Task: estimate the r2SCAN+rVV10 result for Cs3Y2PuTe6 in C2/m.
Answer: volume 39.5 Å³/atom

Q: What does r2SCAN+rVV10 give for RbKPb2Cl6 in Amm2?
A: The volume is 33.1 Å³/atom.

Q: What does r2SCAN give for Nb2MnFeSi2 in P21/m?
A: The volume is 14.0 Å³/atom.

Q: What does r2SCAN+D3(BJ)-ATM give for NaAgLiRhH6 in P3m1?
A: The volume is 11.2 Å³/atom.

Q: What does r2SCAN give for Fe3Co2Sn in P-3m1?
A: The volume is 12.8 Å³/atom.

Task: estimate the r2SCAN result for Co3NiSi8 in Pm-3m.
Answer: volume 12.6 Å³/atom

Q: What does r2SCAN+rVV10 give for Ca4AsNTe in Cmcm?
A: The volume is 24.3 Å³/atom.

Q: What does r2SCAN give for La3Ni4Ga2 in C2/m?
A: The volume is 19.6 Å³/atom.
When it is measured, the volume is 19.89 Å³/atom (diffraction).